- Rb$_{2}$InBiCl$_{6}$ [R3, no. 146]: DD-RSH-CAM calculated minimum vertical band gap 3.559 eV
- LaVO$_{4}$ (lanthanum orthovanadate) [I4$_{1}$/a, no. 88], initial symmetry I41/a: HSE03 calculated minimum vertical band gap 4.469 eV
- Al$_{6}$P$_{2}$AsSb$_{3}$ [P3m1, no. 156]: HISS+SOC calculated minimum vertical band gap 1.205 eV, harmonic average of the effective mass of holes over crystal directions 0.261 mₑ
- BaSbAsO$_{6}$ [P312, no. 149], (11$\bar{2}$0) surface plane, 7.7 Å thick: DFT (PBEsol) calculated minimum vertical band gap 2.382 eV
- kesterite Cu$_{2}$ZnGeTe$_{4}$, uniaxial strain ∥ [100]: +2%: HISS+SOC calculated minimum vertical band gap 0.942 eV, elastic strain energy 1.666 meV per atom, tension-positive uniaxial stress 0.996 GPa
- C6I6 [P21/c], -2.25% biaxial strain in the (001) plane, other dimensions held: TPSSh calculated minimum vertical band gap 1.993 eV
- BePbHgSe$_{3}$ [Cm, no. 8], in the unit cell of BeCdHgSe$_{3}$: hybrid DFT (HSE06) calculated minimum vertical band gap 2.247 eV
- HfSSe [C2/m], on the lattice of PtSSe: optPBE-vdW (remark: doubtful: the gap is so narrow that the bands may be crossed or inverted) calculated minimum vertical band gap 0.584 eV
- MgGa$_{2}$Se$_{3}$Te [P1, no. 1]: DD-RSH-CAM calculated minimum vertical band gap 2.921 eV
- β-Ga2O3 [C2/m], -4.5% biaxial strain in the (001) plane, other dimensions held: HSEsol calculated minimum vertical band gap 4.773 eV [expt.: unstrained Ga2O3 (β, C2/m): smallest direct gap 4.9 eV (ARPES)]
- α-cuprous aluminum tetrabromide [P$\bar{4}$2c, no. 112]: DFT (PBEsol) calculated minimum vertical band gap 2.285 eV [expt.: optical gap 4.39 eV (powder, diffuse reflectance onset)]
- PbSn4SeTe4 [I4mm]: HISS calculated minimum vertical band gap 0.482 eV, harmonic average of the effective mass of holes over crystal directions 0.095 mₑ
- Cs2AgInCl6 double perovskite [Fm-3m]: DFT (LDA) calculated minimum vertical band gap 0.642 eV
- Rb$_{2}$CN$_{2}$ (rubidium cyanamide) [C2/m, no. 12]: hybrid DFT (HSE06) calculated minimum vertical band gap 4.085 eV
- AlGaO$_{2}$Cl$_{2}$ [Pmm2, no. 25], in the unit cell of AlInO$_{2}$Cl$_{2}$: r2SCAN+rVV10 calculated minimum vertical band gap 4.753 eV
- C$_{8}$H$_{6}$CrO$_{4}$ [P$\bar{1}$, no. 2]: GW (G0W0@r2SCAN) calculated minimum vertical band gap 4.814 eV
- tialite (dialuminium titanium pentaoxide), (100) in-plane biaxial strain of -0.75%: hybrid DFT (HSE06) calculated minimum vertical band gap 4.992 eV
- vacancy-ordered double perovskite Rb2SnCl6 [Fm-3m], on the lattice of Cs2SnCl6: HSE03 calculated minimum vertical band gap 3.752 eV [expt.: unstrained Rb2SnCl6 (Fm-3m): optical gap 4.42 eV (powder, diffuse reflectance)]
- Sr$_{2}$CdBi$_{2}$ [Cmc2$_{1}$, no. 36], in the unit cell of Sr$_{2}$CdSb$_{2}$: DD-r2SCANH+SOC calculated minimum vertical band gap 0.261 eV
- UB$_{2}$O$_{6}$ (uranyl metaborate) [C2, no. 5], ultrathin sheet, 3-layer slab: HSE06+D3(BJ) calculated minimum vertical band gap 4.721 eV
- NaTaOCl$_{4}$ [C2, no. 5]: DD-RSH-CAM calculated minimum vertical band gap 5.317 eV
- Sn$_{2}$Ge$_{3}$Se$_{2}$Te$_{3}$ [R3m, no. 160], (11$\bar{2}$0) surface plane, 8.3 Å thick: hybrid DFT (HSE06) calculated minimum vertical band gap 1.299 eV
- SrCl$_{2}$ (strontium dichloride) [Pnnm, no. 58]: GW (G0W0@PBE) calculated minimum vertical band gap 7.995 eV [expt.: SrCl2 (Fm-3m): band gap 7.5 eV]
- Ca$_{2}$SrUO$_{6}$ [R$\bar{3}$, no. 148]: TASK calculated minimum vertical band gap 2.748 eV